DFT-r2SCAN predicts that Bi3Mg2Nb3O14 (space group R-3m) has a m* of holes parallel to the (001) plane of 3.7 m_e and an effective hole mass along the crystallographic c axis of 0.98 m_e.
DFT-r2SCAN gives Cu2InBSe4 (space group #82) a B/G ratio of 2.32, a longitudinal sound velocity of 4.54 km/s, a speed of sound (transverse waves) of 2.37 km/s, a Debye sound velocity vD of 2.66 km/s, a θD of 289 K and a minimum lattice thermal conductivity κ_min of 0.69 W m⁻¹ K⁻¹.
r²SCAN with HSE06 band edges predicts that Ga vacancy in NaLaGa4S8 (space group Fddd) (site 32h at 0.09 0.3 0.25, in the growth that favours it most) (remark: further charges may be stable) has a defect formation energy with EF halfway between the VBM and CBM of 2.20 eV.
DFT-r2SCAN gives LiNbO3-type magnesium titanate a vibrational frequency with the highest IR intensity of 408 cm-1, a maximum IR mode intensity of 1663 km/mol, a sum of IR intensities of 6573 km/mol and an ωLO,max of 834 cm-1.
DFT-HSE06 gives C4H12Cl4FeN (space group #28) a calculated Eg^dir of 3.82 eV.
r²SCAN+rVV10 gives K2PdP2 (space group #63) a F_vib including zero-point energy at 50 K of 30 meV per atom, a F_vib including zero-point energy at 100 K of 25 meV per atom, a F_vib including zero-point energy at 200 K of 3 meV per atom, a F_vib including zero-point energy at 298 K of -30 meV per atom, a F_vib including zero-point energy at 600 K of -173 meV per atom and a F_vib including zero-point energy at 1000 K of -422 meV per atom.
DFT-r2SCAN gives Nb (space group Im-3m) (+0.8% biaxial strain in the (110) plane) an optical reflectivity at a wavelength of 589 nm of 53.63 %, an optical constant k at λ = 589 nm of 3.139, a refractive index n (λ = 193 nm) of 0.774 and an optical constant k at λ = 193 nm of 2.964. When unstrained Nb (Im-3m) is measured, the refractive index is 2.83 (at 632.8 nm).
DFT-PBEsol predicts that ScInTeS5 (space group #1) has a density of 3.385 g/cm3, an average distance from each atom to its closest neighbor of 2.412 angstrom, a unit cell dimension a of 6.570 angstrom, a unit cell dimension b of 6.611 angstrom, a c-axis length of 6.684 angstrom and a mean Sc-site bond distance (CN = 4) of 2.491 angstrom.
DFT-r2SCAN predicts that Zr3As2P (space group P-3m1) has a first-neighbor distance r(Zr–P) of 2.62 angstrom and a first-neighbor distance r(Zr–As) of 2.72 angstrom.
DFT-PBEsol predicts that LuCuSn (space group #186) has a lowest q = 0 optical phonon frequency ν_opt (minus sign if imaginary) of 92.57 cm-1.
r²SCAN with spin–orbit coupling gives YPSe4 (space group #2) a σ/τ (undoped, best-conducting axis, 900 K) of 0.0024 ×10¹⁸ per Ω m s, an electrical conductivity divided by relaxation time (undoped, second-best conducting axis, 900 K) of 0.0011 ×10¹⁸ per Ω m s and an undoped conductivity-to-relaxation-time ratio in the third most conductive principal direction at 900 K of 0.00042 ×10¹⁸ per Ω m s.
TPSS gives MgPdAu6 (space group #139) (biaxial ε∥ = -2.4%, (001) plane) a cell volume per atom of 16.8 Å³ per atom.
SevenNet-l3i5 (machine-learned potential) gives Li9BiSb2 (space group #71) (biaxial ε∥ = +0.75%, (001) plane) an E(ε) − E(0) of 0.467 meV per atom and a direction-averaged in-plane stress σip (positive for tension) of 0.544 GPa.
DFT-PBEsol gives La3Pt2N3P2 (space group #139) (lattice parameters set to La3Ni2N3P2 values) a density of electronic states g(E) within roughly 0.2 eV on either side of the Fermi level of 0.347 states/eV per atom.
DFT-r2SCAN predicts that CaLa2ZrO6 (space group #148) has an elastic constant C13 of 42.22 GPa, an elastic constant C33 of 148.5 GPa, an elastic constant C44 of 50.04 GPa, an isotropic Poisson ratio (VRH) of 0.265, a longitudinal sound velocity vl (polycrystalline) of 5.651 km/s and an aggregate shear-wave velocity VS of 3.194 km/s.
DFT-HSE06 gives gamma-silicon nitride (space group #227) a calculated Eg^dir of 4.83 eV. Experimentally, Si3N4 (Fd-3m) has a band gap of 4.8 eV (cubic spinel, powder, soft X-ray absorption and emission spectroscopy).
r²SCAN with spin–orbit coupling predicts that n-type carriers in KLiBeF4 (space group #173) has a thermopower S with 1e+18 carriers/cm³ at room temperature of -440 μV K⁻¹, a thermopower S with 1e+19 carriers/cm³ at room temperature of -246 μV K⁻¹ and a thermopower S with 1e+20 carriers/cm³ at room temperature of -88 μV K⁻¹.
DFT-r2SCAN predicts that TaW (space group #129) has an unscreened Drude plasma frequency ħω_p of 7.44 eV, an unscreened plasma energy (minimum over polarisation directions) of 7.15 eV, a plasmonic quality factor −ε1/ε2 at 633 nm of 0.01, a fraction of incident sunlight absorbed by an opaque specimen of 37 %, a T_vis of a 10 nm film of 21 % and a mean interband ε″ (800–2500 nm) of 21.
DFT-r2SCAN predicts that TaNi2Pt (space group #139) has a cell volume per atom of 13.3 Å³ per atom.
DFT-r2SCAN gives CaGa2P2 (space group P63/mmc) a single-crystal elastic constant C11 of 151 GPa, a single-crystal elastic constant C12 of 36.5 GPa, a single-crystal elastic constant C13 of 33.2 GPa, a single-crystal elastic constant C33 of 137 GPa and a single-crystal elastic constant C44 of 50.1 GPa.
DFT-r2SCAN gives Ti2AlN (space group #160) a mean Ti Bader volume of 10.4 Å3, a mean Al Bader volume of 20.4 Å3 and a mean N Bader volume of 11.1 Å3.
r²SCAN+rVV10 gives a film of hexagonal ZrB2(10-11) on α-B6O(10-11) a shortest distance across the interface of 1.87 angstrom and an interface dipole Δ of -1.02 eV.
DFT-r2SCAN predicts that IrCuGaAl (space group #67) has an intrinsic resistivity at 300 K of 22.9 μΩ-cm.
r²SCAN+rVV10 predicts that C3H7NO2 (space group Pna21) has a ΔE(VB1–VB2) of 0.00 eV.
DFT-r2SCAN predicts that Ba2NiO2F2 (space group #139) has a density of electronic states g(E) within roughly 0.2 eV on either side of the Fermi level of 0.272 states/eV per atom, a near-EF spin polarization of -67.40 % and a maximum spin magnetic moment on a single atom of 1.055 μ_B.
r²SCAN with spin–orbit coupling gives Ba3Mg2Cu2P4 (space group #164) (remark: The undoped crystal's own electrons and holes change the coefficient by 10 μV/K or more up to 10¹⁸ per cm³ at 300 K, up to 10¹⁹ at 600 K and up to 10²⁰ at 900 K, and the second set's often at heavier doping and lower temperature too. Those values hang on the gap, and on giving electrons and holes the same relaxation time. r2SCAN usually makes a gap too narrow. HSE06 gives these bands a gap of 0.72 eV) an intrinsic Seebeck coefficient along the a axis at room temperature of 129 μV K⁻¹, an intrinsic Seebeck coefficient along the a axis at 600 K of 78 μV K⁻¹, an intrinsic Seebeck coefficient along the a axis at 900 K of 53 μV K⁻¹, an intrinsic Scc(300 K) of -488 μV K⁻¹ and an intrinsic Scc(600 K) of -331 μV K⁻¹.
DFT-r2SCAN predicts that Ca2RhHfO6 (space group #14) (remark: without LO-TO splitting) has a highest optical phonon frequency at Γ of 774 cm-1.
DFT-r2SCAN predicts that YbCuBi (space group #186) has an Yb RMS displacement per axis at 0 K of 0.038 angstrom, a Cu RMS displacement per axis at 0 K of 0.055 angstrom and a Bi RMS displacement per axis at 0 K of 0.033 angstrom.
r²SCAN with spin–orbit coupling predicts that holes in LaYCrN4 (space group P21/m) has a thermopower S with 1e+18 carriers/cm³ at room temperature of 612 μV K⁻¹, a thermopower S with 1e+19 carriers/cm³ at room temperature of 414 μV K⁻¹, a thermopower S with 1e+20 carriers/cm³ at room temperature of 221 μV K⁻¹ and a thermopower S with 1e+21 carriers/cm³ at room temperature of 67 μV K⁻¹.
r²SCAN+U predicts that Ti4V(PO4)6 (space group #148) has a bulk modulus of 118 GPa.
r²SCAN+rVV10 predicts that BaLaAgTeS2 (space group #63) has a cell volume per atom of 30.3 Å³ per atom.
r²SCAN+U predicts that AlNbVO6 (space group #102) has a me* of 8.90 m_e.